Simulation summary

* CsCl-type RuSi, ε = +1.5% along [110], all other strain components zero: PBEsol min. optical phonon freq. at Γ (imag. as negative) 204.2 1/cm
* TiSi<sub>3</sub>C<sub>4</sub> (space group P-4m2): GFN1-xTB (tight binding) min. optical phonon freq. at Γ (imag. as negative) 152.1 1/cm
* KAsS<sub>2</sub> (space group R-3m): PET-OMat-S (machine-learned potential) min. optical phonon freq. at Γ (imag. as negative) -48.54 1/cm
* AlB2-type NbB<sub>2</sub>, uniaxial strain ε = -2% along [11-20]: r2SCAN min. optical phonon freq. at Γ (imag. as negative) 410.4 1/cm, electron-phonon coupling constant λ 0.797, mean free path l<sub>e</sub> of conduction electrons at 300 K 6.688 nm [experiment: unstrained NbB2 (P6/mmm): electron–phonon coupling constant = 0.36 (polycrystal, by McMillan's formula, McMillan formula from calorimetric Tc and Debye temperature)]